First-principles data

| Compound | Space group | System | Theory | Result | measured |
|---|---|---|---|---|---|
| YCu3Zn2 | P6/mmm | element: Y | PET-MAD, harmonic, on a structure that the potential relaxed and DFT didn't | ω_upper/ω_lower of the lowest phonon gap (MLIP, 1 if none) 1; zero-point energy from a machine-learned potential 27.1 meV per atom; S_vib (298 K, MLIP) 219.0 J/(mol K); MLIP-predicted mean yttrium phonon frequency 115 1/cm; force constant averaged over Y atoms (ML potential) 85 N/m; MLIP-predicted per-axis RMS thermal displacement of Y atoms at 0 K 0.0455 Å | - |
| Sc-Be compound ScBe | Pm-3m | - | PBEsol, harmonic, at constant volume | harmonic lattice specific heat at 298 K computed with the PBEsol functional 42.6 J/(mol K) | - |
| rock salt LaSe | Fm-3m | - | PET-OMAD-S (machine-learned potential) | mean coefficient of linear thermal expansion at T = 300 K 7.586 ppm/K; macroscopic Grüneisen parameter at 300 K 1.320; C_p at 300 K 48.88 J/(mol K); third-law entropy at 298.15 K 83.92 J/(mol K) | heat capacity 11.757 cal/(mol K) (298 K), standard entropy 19.4 cal/(mol K) (298 K) |
| Pb3GeS4 | P-1 | - | a learned potential, harmonic, on a structure that the potential relaxed and DFT didn't | ω_upper/ω_lower of the lowest phonon gap (MLIP, 1 if none) 1; zero-point energy from a machine-learned potential 26.6 meV per atom; S_vib (298 K, MLIP) 322.4 J/(mol K) | - |
| potassium copper sulfide KCu3S2 | P-3m1 | element: K | a learned potential, harmonic, at constant volume, on a structure that the potential relaxed and DFT didn't | harmonic phonon heat capacity at 298 K calculated with a machine-learned potential 138.0 J/(mol K) | - |
| AuCu3-type Sn3Y | - | at: R | r²SCAN, harmonic | r2SCAN ratio of the top to the bottom of the first phonon gap (1 if gapless) 1; vibrational zero-point energy at the r²SCAN level 15.7 meV per atom; S_vib(298 K, r2SCAN) 199.2 J/(mol K); frequency of the softest phonon at R from r2SCAN DFT (negative if the mode is unstable) 5 1/cm | - |
| lithium neodymium oxide LiNdO2 | Pmmn | - | PBEsol, harmonic, at constant volume | harmonic lattice specific heat at 298 K computed with the PBEsol functional 80.0 J/(mol K) | - |
| calcium lanthanum antimonide Ca3La3Sb4 | P4/nmm | - | PET-OMat, harmonic (on a structure that the potential relaxed and DFT didn't) | ω_upper/ω_lower of the lowest phonon gap (MLIP, 1 if none) 1; zero-point energy from a machine-learned potential 20.3 meV per atom; S_vib (298 K, MLIP) 433 J/(mol K); harmonic phonon heat capacity at 298 K calculated with a machine-learned potential 243 J/(mol K) | - |
| K2Ti(BO3)2 | R-3m | - | PBEsol, harmonic, at constant volume | harmonic lattice specific heat at 298 K computed with the PBEsol functional 187 J/(mol K) | - |
| Ba2PbCl6 | P-62m | - | PET-MAD, harmonic (on a structure that the potential relaxed and DFT didn't) | ω_upper/ω_lower of the lowest phonon gap (MLIP, 1 if none) 1; zero-point energy from a machine-learned potential 22.0 meV per atom; S_vib (298 K, MLIP) 382.5 J/(mol K); harmonic phonon heat capacity at 298 K calculated with a machine-learned potential 217.8 J/(mol K) | - |
| orthorhombic Ca3AsN | - | - | self-consistent phonons (a learned potential corrected by r²SCAN, on DFT's structure as the potential relaxed it when warm) | temperature above which the structure is dynamically stable by SCPH with a machine-learning potential corrected to r2SCAN 0.0 K; lowest static phonon frequency among unit-cell-doubling modes at 300 K from SCPH using an r²SCAN-corrected interatomic potential 27 1/cm; static frequency of the lowest Γ-point optical phonon at 300 K from SCPH with an r2SCAN-corrected potential 24 1/cm; static frequency of the softest supercell mode at 300 K from SCPH with an r2SCAN-corrected MLIP 24 1/cm; vibrational entropy at 300 K from SCPH with an r2SCAN-corrected machine-learning potential 149.0 J/(mol K); vibrational contribution to the free energy at 300 K by SCPH with an interatomic potential corrected to the r2SCAN level -6.6 meV per atom | - |
| potassium fluoride K35F39 | P2/m | temperature: 300 | self-consistent phonons (a learned potential corrected by r²SCAN+rVV10, on DFT's structure as the potential relaxed it when warm) | vibrational entropy at 300 K from SCPH with an r2SCAN-corrected machine-learning potential 2405 J/(mol K); degree of anharmonicity σ at 300 K from SCPH with a machine-learned potential corrected to r2SCAN, neglecting zero-point vibrations 0.66 | - |
| hexagonal diamond Si | P63/mmc | - | PET-OMAD-S (machine-learned potential) | lowest Γ-point phonon frequency excluding acoustic modes (imaginary reported as negative) 84.35 1/cm; mean coefficient of linear thermal expansion at T = 300 K 3.404 ppm/K; basal-plane linear expansion coefficient α_⊥ at 300 K 7.657 ppm/K; linear thermal expansion coefficient parallel to the c axis at 300 K -5.101 ppm/K; macroscopic Grüneisen parameter at 300 K 0.530; C_p at 300 K 20.16 J/(mol K) | Si (Fd-3m): linear thermal expansion coefficient 2.6 10⁻⁶/K (substrate), Grüneisen parameter 0.45 (298 K), heat capacity 4.8 cal/(mol K) (298 K); Si (diamond cubic, Fd-3m): linear thermal expansion coefficient 2.5 10⁻⁶/K (298 K); Si (phase not stated): linear thermal expansion coefficient 2.6 10⁻⁶/K (thermally oxidized Si substrate) |
| K2NbO3(OH) | Pc | - | r²SCAN, harmonic, at constant volume | C_v (r2SCAN, harmonic, T = 298 K) 153.6 J/(mol K) | - |
| diamond (C) | - | P = 4 GPa | PET-OMAD-S (machine-learned potential) | mean coefficient of linear thermal expansion at T = 300 K 1.280 ppm/K; macroscopic Grüneisen parameter at 300 K 0.882; C_p at 300 K 6.425 J/(mol K); third-law entropy at 298.15 K 2.466 J/(mol K) | C (Fd-3m) at ambient pressure: linear thermal expansion coefficient 1 10⁻⁶/K (293 K, selected literature value); C (diamond, Fd-3m) at ambient pressure: Grüneisen parameter 1.1 (293 K, from expansion), heat capacity 6.23 J/(mol K), standard entropy 0.58 cal/(mol K) (298 K, specific heat measurements) |
| Tm-Au compound TmAu2 | I4/mmm | - | PBEsol, harmonic, at constant volume | harmonic lattice specific heat at 298 K computed with the PBEsol functional 73.5 J/(mol K) | - |
| Ca-Er-Ga compound Ca2ErGa3 | Cmcm | - | r²SCAN, quasi-harmonic to first order, at constant pressure, with the electrons' part, if any | heat capacity at constant pressure at 300 K (r2SCAN) 149.4 J/(mol K) | - |
| rubidium vanadium oxide Rb3VO8 | I-42m | - | PET-OMAD-S (machine-learned potential) | lowest Γ-point phonon frequency excluding acoustic modes (imaginary reported as negative) 40.01 1/cm; mean coefficient of linear thermal expansion at T = 300 K 35.42 ppm/K; macroscopic Grüneisen parameter at 300 K 1.636; C_p at 300 K 252.2 J/(mol K); third-law entropy at 298.15 K 330.4 J/(mol K) | - |
| Dy2Cu2As | P63/mmc | - | PBEsol, quasi-harmonic to first order, at constant pressure, with the electrons' part, if any | heat capacity at constant pressure at 300 K by PBEsol 123.5 J/(mol K) | - |
| NaCl-type PaAs | - | - | PBEsol, quasi-harmonic to first order, at constant pressure | heat capacity at constant pressure at 300 K by PBEsol 50.0 J/(mol K) | - |
| Rh | Fm-3m | - | DFT-PBEsol | mean coefficient of linear thermal expansion at T = 300 K 7.719 ppm/K; macroscopic Grüneisen parameter at 300 K 2.294; C_p at 300 K 24.70 J/(mol K); third-law entropy at 298.15 K 30.72 J/(mol K) | linear thermal expansion coefficient 8.5 10⁻⁶/K (electrodeposit), Grüneisen parameter 2.26, heat capacity 25.4 J/(mol K) (fcc, 273 K), standard entropy 7.53 cal/(mol K) (fcc) |
| half-Heusler PbAuHo | - | - | PBEsol, harmonic, at constant volume | harmonic lattice specific heat at 298 K computed with the PBEsol functional 73.5 J/(mol K) | - |
| AgLi2Br2Cl | P-3m1 | - | PBEsol, quasi-harmonic to first order, at constant pressure, with the electrons' part, if any | heat capacity at constant pressure at 300 K by PBEsol 157.8 J/(mol K) | - |
| Ga4SbAs2P | I-42m | temperature: 300 | self-consistent phonons (a learned potential corrected by r²SCAN, on DFT's structure as the potential relaxed it when warm) | vibrational contribution to the free energy at 300 K by SCPH with an interatomic potential corrected to the r2SCAN level -16.0 meV per atom; vibrational entropy at 300 K from SCPH with an r2SCAN-corrected machine-learning potential 256.8 J/(mol K); temperature above which the structure is dynamically stable by SCPH with a machine-learning potential corrected to r2SCAN 0.0 K | - |